First-principles data

r²SCAN run on Ca2 Cd1 O5 Sr2 (space group Cm, #8) finished: mixing enthalpy with respect to C2/m CdSr4O5 and C2/m CdCa4O5 = 18.41 meV atom⁻¹
PET-MAD-S 1.6 (machine-learned potential) run on Li1 Te2 Y1 (space group P4/mmm, #123) finished: B_0 = 45 GPa
r²SCAN run on Zn2CrN3 (space group Cmc21) finished: normalized volume derivative of the magnetic moment, (V/M)(dM/dV) = 0.77, inverse volume compressibility = 172 GPa
r²SCAN run on Nd3Tl (space group Pm-3m) (remark: 4f moments left out) finished: normalized volume derivative of the magnetic moment, (V/M)(dM/dV) = 3.93, inverse volume compressibility = 42.2 GPa
r2SCAN+rVV10 shifted to the HSE06 gap run on Rb5O2F (space group Cmcm) finished: calculated offset of the absorption onset above the band gap = 0.16 eV, threshold energy for direct absorption of 10 per micrometer = 2.30 eV, direct optical absorption coefficient α at λ = 589 nm = 8.9 per μm, ideal solar cell efficiency η (thickness L = 0.5 μm, direct absorption) = 27.6 %
HSE06 + SOC run on Ag2 O4 Sc1 Y1 (space group P-3m1, #164), p-type conduction finished: maximum PF/τ at 300 K = 39 ×10¹⁰ W/(m K² s), maximum PF/τ at 600 K = 64 ×10¹⁰ W/(m K² s), maximum PF/τ at 900 K = 79 ×10¹⁰ W/(m K² s)
r²SCAN run on La2SiO4Se (space group Pbcm), at 300 K finished: frequency below which phonons contribute 50% of κ_L in 100 nm grains = 76 cm⁻¹, frequency below which phonons contribute 90% of κ_L in 100 nm grains = 344 cm⁻¹
the RPA on formation and cohesion (on r2SCAN's orbitals) run on Hf1 La3 Li1 O9 Ti1 (space group P1, #1) (remark: from hcp Ti) finished: energy of formation from the elements within the RPA = -3.52 eV per atom
r2SCAN+U run on O11 P2 V3 (space group P21/c, #14) finished: hull distance = 39 meV atom⁻¹, theoretical density = 3.24 g/cm^3
r²SCAN run on Bi1 N2 Sc3 (space group P63/mmc, #194) finished: wavelength of the dip in reflectivity = 420 nm, reflectance at the dip = 29 %
PBEsol+DMFT run on Cr2 Ni1 O6 Sn1 (space group R3, #146), under biaxial strain of +1.5% in the (11-20) plane finished: calculated band gap = 2.88 eV
r²SCAN run on MgInAlO4 (space group P4122) finished: DOS effective mass m_d* of the conduction band = 0.34 m₀, CB effective density of states at 300 K = 5e+18 cm⁻³, E_CB2 − E_CB1 = 2.23 eV, hole effective mass = 1.9 m₀, hole density-of-states effective mass = 2.9 m₀, valence band effective density of states N_v at 300 K = 1.3e+20 cm⁻³
r²SCAN run on SiC4H8Br4 (space group P-421c, #114) finished: net spin moment = 0.00 μB per atom
r²SCAN run on Sc2SbSe (space group R-3m), 121Sb Mössbauer spectrum finished: δ_IS (Sb, rel. to InSb) = 1.51 mm/s, Mössbauer quadrupole coupling of antimony = 0.22 mm/s, electric field gradient V_zz at Sb = -0.50 ×10²¹ V/m², (V_xx − V_yy)/V_zz at the Sb site = 0.00
HSE06 run on O3 V2 (space group Pbca, #61) finished: calculated band gap = 2.16 eV; vs experiment: O3 V2 (monoclinic, antiferromagnetic insulator, C2/c): band gap 0.75 eV (single crystal, optical conductivity)
PBEsol+DMFT run on La1 P1 Rh1 (space group I41md, #109) finished: calculated band gap = 0.00 eV; vs experiment: band gap 0 eV (a metal, no gap)
r²SCAN run on Li3Y(BO3)2 (space group P21/c) finished: mean on-site interatomic force constant (IFC) for Li = 85 N/m, mean on-site interatomic force constant (IFC) for Y = 249 N/m, mean on-site interatomic force constant (IFC) for B = 633 N/m, mean on-site interatomic force constant (IFC) for O = 320 N/m
r2SCAN+rVV10 with HSE06 band edges run on 1L-α-In2Se3 (tetrahedral indium down)/PtTe (remark: this method failed a lab check: a barrier's change between two contacts, against spectra) finished: n-type barrier height = 0.742 eV, p-type barrier height = 0.795 eV
r2SCAN+rVV10 run on amorphous Si12Te80Se8 (remark: a learned potential made the glass) finished: isochoric specific heat capacity from harmonic phonons at 500 K = 0.219 J/(g K), isochoric specific heat capacity from harmonic phonons at 600 K = 0.220 J/(g K)
r²SCAN run on Ni5 Pt2 Rh5 (space group C2/m, #12) finished: volume magnetization μ_0M = 0.73 T, spin polarization P at the Fermi energy = -37 %
r²SCAN run on Ge0.75Ir0.25O2 (space group P42/mnm, #136), disordered solid solution finished: mean atomic volume = 9.7 Å3/atom
r2SCAN+SOC run on C1 N1 Zr4 (space group I-4m2, #119), lattice parameters set to Ti4CN values finished: electronic DOS in a window of about ±0.2 eV centered on the Fermi energy = 0.401 states/eV per atom
r2SCAN+rVV10 run on Br8 K1 Pu2 Tl1 (space group P2/m, #10) finished: hull distance = 88 meV atom⁻¹, cohesive energy = 3.60 eV per atom, theoretical density = 5.08 g/cm^3, formation energy with SOC = -1.689 eV per atom
r²SCAN run on Ga2 O3 (space group I23, #197), non-spin-polarized finished: ΔE_f = -1.88 eV per atom; vs experiment: Ga2 O3 (β, C2/m): formation enthalpy -260.3 kcal/mol (298 K)
r²SCAN run on La1 Rh3 Y2 (space group P-3m1, #164) finished: calculated band gap = 0.00 eV
r2SCAN with HSE06 band edges run on orthorhombic Lu2Mo3O12, Cl_{O} center, 8d site (0.17, 0.36, 0.21) finished: number of unpaired electrons in the +1 charge state = 0.00, number of unpaired electrons in the 0 charge state = 1
r2SCAN+rVV10 run on non-crystalline (Al2O3)0.754(HfO2)0.246 (remark: a learned potential made the glass) finished: electronic dielectric constant = 3.08, total static dielectric constant = 10.4
HSE06 run on PdCrBr6 (space group C2/m) finished: calculated smallest direct gap = 1.37 eV
HSE06 + SOC run on GaAs0.4375Sb0.5625/Zn0.375Cd0.625Se on InP(110) (remark: this method failed a lab check: barrier for electrons) finished: electron barrier from GaAs0.4375Sb0.5625 into Zn0.375Cd0.625Se = -0.381 eV
HSE12 run on Cl1 O1 Sc1 (space group Pmmn, #59) finished: calculated direct gap E_g,dir = 6.485 eV, hole effective mass (harmonic mean over directions) = 0.883 m₀
r2SCAN+rVV10 run on Ba1 Ca1 Ni3 (space group P3m1, #156) finished: average Bader charge of Ba = 0.83 e, average Bader charge of Ca = 0.81 e, average Bader charge of Ni = -0.55 e
optPBE-vdW run on Au2 H1 P1 S4 (space group P1, #1) finished: ΔE_f = -0.18 eV per atom